DFT results

* Y2SbS (space group R-3m): DFT-r2SCAN width of the hyperbolic range of photon energy 0.00 eV, chroma C* 9, lightness L* 59, redness a* 5, yellowness b* -8, least plasma energy over polarisations 3.96 eV
* TiTaN (space group Cmmm), (100) surface, 3.5 Å film: DFT-PBE calculated band gap 0.0 eV
* B1 yttrium(III) nitride: DFT-PBEsol (remark: without LO-TO splitting) highest zone-center phonon frequency 185 cm-1
* Sr2NiH4 (space group C2/m): DFT-r2SCAN density 3.70 g/cm³, energy above competing phases 49 meV/atom, cohesive energy 3.03 eV/atom
* ScPt2Be (space group Pnma): DFT-PBE volume 15 Å³/atom
* CaLaCu4 (space group P6/mmm), interstitial H: DFT-r2SCAN binding energy of one added H atom 0.45 eV, volume that one added H atom takes up 1.8 Å³, change of the cell's net moment with one H atom added 0.00 μB
* SnSe, doped with 10^19.9 cm⁻³ Na, grown at 700 °C with anion share 1: r2SCAN log10 of the holes per cm³ 20.43, acceptor level 0.00104 eV, supersaturation -0.245 eV
* B2PSb (space group R3m), +2% biaxial strain in the (0001) plane: GW (G0W0@PBE) calculated band gap 1.0 eV
* NaAu3Te2 (space group R-3m): HSE06 with spin-orbit coupling calculated band gap 2.2 eV
* Th4C3N (space group Pm-3m): isotropic Eliashberg theory in PBEsol superconducting temperature by isotropic Eliashberg theory 8.0 K
* Mn3N2 (space group R-3c): DFT-r2SCAN density 5.96 g/cm³, energy above competing phases 115 meV/atom, cohesive energy 4.32 eV/atom, states at Fermi level 0.27 per eV per atom
* InAl3P2As2 (space group P-4m2): DFT-PBE calculated band gap 1.3 eV
* ArCs2PdBr6 (space group Fm-3m): r2SCAN+rVV10 volume 35 Å³/atom
* PbDyCuS3 (space group Pnma): DFT-r2SCAN formation energy -1.3 eV/atom
* AgGa (space group R-3m): PBEsol with the coupling to phonons Sommerfeld coefficient γ 2.71 mJ/(mol K²)
* GeI4 (tetraiodogermane) (space group I-43m): rev-vdW-DF2 volume 49 Å³/atom; vs measured: GeI4 (Pa-3): volume 42.02 Å³/atom (diffraction)
* wurtzite cadmium monosulfide (space group P6_3mc), +3% (0001) biaxial strain: DFT (LDA) lowest optical phonon at the zone centre (negative if imaginary) 44.94 cm⁻¹
* NbHfSe2Te2 (space group P-6m2), P = 3 GPa: DFT-PBEsol calculated band gap 0.0 eV
* AlB2-type ScB2 (space group P6/mmm), at 5 GPa: PET-OMAD-S (machine-learned potential) bulk modulus 189 GPa; vs measured: ScB2 (P6/mmm): bulk modulus 196 GPa (powder, high-pressure X-ray diffraction)
* Rb3Cu3As2 (space group I-43m): r2SCAN+rVV10 formation energy -0.2 eV/atom
* TaMoRu4B4 (space group P1): PBE, from the Fermi surface mean plasma frequency 2.08 eV
* SrCuN (space group I4/mmm): DFT-HSE06 volume 19 Å³/atom; vs measured: SrCuN (Pnma): volume 17.92 Å³/atom (diffraction)
* Na2BaSnS4 (space group I-42d): DFT-HSE06 calculated least direct gap 2.88 eV; vs measured: band gap 3.27 eV (tetragonal, single crystal)
* Gd2MgGe2 (space group P4/mbm): DFT-PBE volume 23 Å³/atom; vs measured: volume 22.77 Å³/atom (diffraction)